Simulation summary

[r2SCAN+rVV10] Y2Bi in I4/mmm: bulk modulus K = 56 GPa
[r²SCAN] CrNb4S8 in P6_3/mmc: bulk modulus K = 84 GPa
[revTPSS] scheelite-type CaMoO4 in I4_1/a: bulk modulus K = 78 GPa [experiment: bulk modulus = 82 GPa (high-pressure X-ray diffraction)]
[r²SCAN] Sr2Ir3PdAs4 in P-4m2: bulk modulus K = 127 GPa
[r²SCAN] Ba3Sc4O9 in R-3m: bulk modulus K = 131 GPa
[PET-OMAD-S (machine-learned potential)] NiAu3In8 in Pm-3m: bulk modulus K = 72 GPa
[r2SCAN+rVV10] Sr2CaTe3 in Immm: bulk modulus K = 38 GPa
[PBEsol] CaMgAg4Se8 in I-4: bulk modulus K = 47 GPa
[r2SCAN+U] CoFeP2O7 in P1: bulk modulus K = 124 GPa
[r²SCAN] Sc3HfAu4 in R-3m: bulk modulus K = 118 GPa
[PBEsol] ordered Cd0.4Hg0.4Zn0.2S in R3m: bulk modulus K = 63 GPa
[r2SCAN+U+rVV10] V2O3(OH)2 in C2/m: bulk modulus K = 87 GPa
[r²SCAN] Zr2RhZn3 in R-3m: bulk modulus K = 135 GPa
[r²SCAN] Sc4RhGa12 in Im-3m: bulk modulus K = 97 GPa
[r²SCAN] HoAu2 in I4/mmm: bulk modulus K = 114 GPa
[r²SCAN] SrRh2Sn2 in I4/mmm: bulk modulus K = 82 GPa